{"compound": "Sc3RhO6", "space_group": "R-3", "method": "r2SCAN+rVV10", "electron effective mass [m_e]": 3.24}
{"compound": "La2CrNi3As4", "space_group": "P-4m2", "method": "r²SCAN", "field gradient Vzz (La) [×10²¹ V/m²]": 0.33, "field gradient's asymmetry (La)": 0.35, "quadrupole coupling size (La) [MHz]": 1.66, "highest NQR line (La) [MHz]": 0.350, "field gradient Vzz (Cr) [×10²¹ V/m²]": 0.41, "field gradient's asymmetry (Cr)": 0.00}
{"compound": "Sc4Hf3TiN8", "space_group": "R-3m", "method": "r²SCAN", "shear modulus [GPa]": 186, "Young's modulus [GPa]": 445, "Poisson ratio": 0.20, "density [g/cm³]": 8.11, "hydrostatic bulk modulus [GPa]": 244, "universal anisotropy index": 0.01}
{"compound": "InS", "space_group": "R3m", "method": "HSE06", "theoretical band gap [eV]": 1.7, "observed": "InS (Pnnm): band gap = 1.9 eV (single crystal, 300 K, optical measurements)"}
{"compound": "ordered Ga0.8Al0.2As", "space_group": "Imm2", "system": "(100) face, d_slab = 6.0 Å", "method": "r²SCAN", "surface electron affinity [eV]": 4.8}
{"compound": "Ca3SnS4", "space_group": "P4/mmm", "method": "r²SCAN", "volume [Å³/atom]": 24}
{"compound": "Ba2Zr7O16", "space_group": "R-3", "method": "r²SCAN", "rms displacement along one axis at 298 K (Ba) [Å]": 0.069, "rms displacement along one axis at 298 K (Zr) [Å]": 0.058, "rms displacement along one axis at 298 K (O) [Å]": 0.074}
{"compound": "YCrTeO6", "space_group": "P-31c", "system": "at 300 K", "method": "r2SCAN+U", "lattice thermal conductivity within one 100 nm grain (a) [W/(m K)]": 8.5, "lattice thermal conductivity within one 100 nm grain (b) [W/(m K)]": 8.5, "lattice thermal conductivity within one 100 nm grain (c) [W/(m K)]": 5.9}
{"compound": "Ti2C", "space_group": "Cmcm", "system": "same cell size and shape as Ti2O", "method": "r²SCAN", "electron-phonon coupling constant λ": 0.335, "electrons' mean free path at 300 K [nm]": 6.184}
{"compound": "C7H2BrF4NO", "space_group": "P-1", "method": "r2SCAN+rVV10", "elastic constant (C45) [GPa]": -0.8, "elastic constant (C46) [GPa]": -0.2, "elastic constant (C56) [GPa]": 2.6}
{"compound": "BaMo4O8(PO4)2", "space_group": "I-42m", "system": "O vacancy defect, Wyckoff position 8i (0.13, 0.13, 0.59), at the chemical potential limit that most favours the defect", "method": "r2SCAN with HSE06 band edges", "formation energy with Fermi level in mid gap [eV]": 2.29}
{"compound": "Eu3As2S8", "space_group": "R-3c", "system": "T = 300 K", "method": "r2SCAN+rVV10", "median speed (heat carriers along the worst direction) [km/s]": 0.94, "median lifetime (heat carriers along the worst direction) [ps]": 1.6}
{"compound": "Zn3SeS2", "space_group": "Cc", "system": "H interstitial", "method": "r2SCAN, against HSE06's band edges", "defect's donor level, below the conduction-band bottom [eV]": 1.10, "defect's deepest level, from the nearer band edge [eV]": 1.10, "defect's acceptor level, above the valence-band top [eV]": 1.88, "formation energy of interstitial H⁺ at the valence-band top [eV]": 0.57}
{"compound": "CaBi3Fe3TiO12", "space_group": "R3", "method": "PBEsol+DMFT", "theoretical band gap [eV]": 2.5}
{"compound": "Ba2RhAu3Sn4", "space_group": "P-4m2", "method": "r²SCAN", "field gradient Vzz (Ba) [×10²¹ V/m²]": 1.64, "field gradient's asymmetry (Ba)": 0.24, "quadrupole coupling size (Ba) [MHz]": 9.36, "highest NQR line (Ba) [MHz]": 4.72, "field gradient Vzz (Rh) [×10²¹ V/m²]": 3.14, "field gradient's asymmetry (Rh)": 0.00}
{"compound": "Al2TiBr8", "space_group": "C2/c", "method": "r2SCAN+U+rVV10 and HSE06", "highest polar longitudinal frequency [cm-1]": 459}